Calculations on Sr4IrS6 [R-3c] with DFT-LDA (remark: doubtful: the average over energy may be far from the value at the Fermi level itself, and can even change the other way) yield a N(E) within ~0.4 eV of E_F of 0.554 states/eV per atom.
Calculations on C23H34O3 [P1] with r2SCAN+rVV10 yield an electron DOS mass m_de of 15 mₑ, a N_c at room temperature of 1.4e+21 cm^-3, an energy separation between the two lowest conduction bands of 1.07 eV, a hole density-of-states effective mass of 17 mₑ, a 300 K effective density of valence-band states N_V of 1.8e+21 cm^-3 and an energy offset between the first and second valence bands of 0.34 eV.
With r²SCAN, we obtain for Tb₃CeNa₄S₈ [R3̄m, rhombohedral] a Ce local moment (Tb 4f moments not included) of 0.99 μ_B.
With r2SCAN+rVV10, we obtain for LaRbSiS₄ [Pnma, orthorhombic] a bulk modulus divided by modulus of rigidity of 2.87, a longitudinal sound velocity v_L of 3.38 km/s, a transverse sound velocity of 1.65 km/s, a Debye sound velocity v_D of 1.85 km/s, a Debye temperature (Θ_D) of 185 K and an amorphous limit of the lattice thermal conductivity of 0.42 W/m-K.
Calculations on the (1 0 0) surface plane of rubicline (AlRbSi₃O₈) with r2SCAN+rVV10 yield a surface electron affinity at the semilocal level of 2.31 eV and a surface ionization potential (semilocal DFT) of 7.88 eV.
With GGA-PBEsol, we obtain for Mg₆S₅Se [C2/m, monoclinic] a V/N of 18 Å³ per atom.
Calculations on CrTlFr₂F₆ [Fm3̄m, cubic] with r2SCAN+U yield an electron DOS mass m_de of 8.6 mₑ, a N_c at room temperature of 6.3e+20 cm^-3, an E(next same-spin CB) − E(lowest CB) of 0.00 eV, an energy distance to the bottom of the conduction band of opposite spin of 0.72 eV, a hole density-of-states effective mass of 28 mₑ and a 300 K effective density of valence-band states N_V of 3.7e+21 cm^-3.
Calculations on orthorhombic MgLiN with r²SCAN yield an effective mass of electrons along the crystallographic a axis of 0.35 mₑ, an effective electron mass in the b direction of 0.38 mₑ and an electron effective mass along [001] of 0.45 mₑ.
Calculations on CrB₂ [Cmmm, orthorhombic] with r²SCAN (remark: the magnetic order is undecided) yield a largest atomic magnetic moment of 2.04 μ_B, a saturation magnetic polarisation J_s of 0.98 T, a magnitude of the spin polarization at the Fermi level of 58 % and an energetic preference for ferromagnetism over the lowest-lying alternative ordering of 1 meV per magnetic atom. Measurements on CrB2 (hexagonal C32 (AlB2-type), P6/mmm) find an ordered moment of 0.5 μB (single crystal, for Cr, neutron scattering).
Calculations on CdAg₄Ge₂S₇ [Cc, monoclinic] with r²SCAN yield an index of refraction for b-polarized light of 2.535, a refractive index with the optical electric field at polar angle 44° from the z-axis and azimuthal angle 180° from the x-axis of 2.553 and a refractive index with the optical electric field at polar angle 46° from the z-axis and azimuthal angle 0° from the x-axis of 2.634.
With r²SCAN, we obtain for Al₅PdIr₄ [P4/mmm, tetragonal] an asymmetry parameter of the electric field gradient at Pd of 0.00.
With HSE, we obtain for PuCa₂O₅ [C2/c, monoclinic] a calculated direct band gap of 2.97 eV.
With r²SCAN, we obtain for InPtNi₂ [I4/mmm, tetragonal] a density of states at the Fermi level of 0.69 per eV per atom.
Calculations on AuPt₂Rh [P4/mmm, tetragonal] with r²SCAN yield a DOS at the Fermi level (SOC included) of 0.92 per eV per atom.
With GGA-PBEsol, we obtain for the (0 0 1) surface plane of AlCuNi [Cmcm, orthorhombic] (thickness t = 5.7 Å) an E_surf of 2.1 J/m2.
With r2SCAN + SOC, we obtain for PtVO4 [I41md] an orbital moment of V with magnetisation in the [0 −0.55 1] direction of -0.036 μ_B and an orbital moment of V with magnetisation in the [0 1 0.59] direction of -0.033 μ_B.
Calculations on As₂Te₂Se [R3̄m, rhombohedral] with diffusion Monte Carlo on cohesion (with LDA's fixed nodes) yield an E_coh (DMC) of 2.60 eV per atom.
With r2SCAN+rVV10, we obtain for MgSe [P6₃/m, hexagonal] (temperature: 300 K) a median phonon group velocity (heat-carrying modes, minimum-κ direction) of 1.3 km/s and a median τ of heat-carrying phonons along the direction of lowest κ of 43 ps.
Calculations on a H interstitial in PdZnSr₃O₆ [R3̄c, rhombohedral] with r2SCAN with HSE06 band edges yield a transition level ε(+1/0) measured from the VBM of 2.47 eV, a transition level ε(+1/0) measured down from the CBM of 1.36 eV, a transition level ε(0/-1) measured from the VBM of 3.00 eV and a transition level ε(0/-1) measured down from the CBM of 0.83 eV.
With r²SCAN, we obtain for Ni₇Tm₃B₂ [P6₃/mmc, hexagonal] an absorption cross section per unit volume of a small sphere in water from 400 to 700 nm of 16 μm²/μm³ and an absorption cross section per unit volume of a small sphere in water from 700 to 1350 nm of 4.2 μm²/μm³.
With r2SCAN with HSE06 band edges, we obtain for N on O's site in BaSr2AlO4F [I4/mcm] a zero-phonon line energy E_ZPL for capture of an electron by the defect with charge 0 of 3.46 eV, a Franck-Condon shift d_FC for capture of an electron by a center of charge 0 of 1.06 eV, a ⟨ħω⟩ (e⁻ capture, initial q = 0) of 54 meV, a lower bound on the Huang–Rhys factor S for electron capture in charge state 0 of 19.7, a classical energy barrier to non-radiative electron capture by the defect in charge state 0 of 1.36 eV and a photoluminescence peak energy for radiative recombination of a conduction-band electron with the defect in charge state 0 of 2.40 eV.
Calculations on non-crystalline Si₉.₇Te₂₃.₇O₆₆.₇ with r2SCAN with HSE06's shift (remark: a learned potential made the glass) yield a calculated Tauc optical gap of 3.704 eV and a refractive index (633 nm) of 2.006.
Calculations on K4Fe4(PO4)5 [Cc] with r2SCAN+U shifted to the HSE06 gap yield a 589 nm refractive index along an indicatrix axis inclined at 12° to a of 1.75, a RI at 589 nm (along b) of 1.77 and an index of refraction at 589 nm for light polarized 12° from the c-axis of 1.81.
Calculations on SrLa3Te4 [Cmmm] with r2SCAN+rVV10 yield a ratio of the second-largest to the largest principal plasma energy of 0.88, a solar-weighted absorptance of a planar surface of 59 % and a localised surface plasmon Q factor (−ε_1/ε_2) for 300 nm light of 0.00.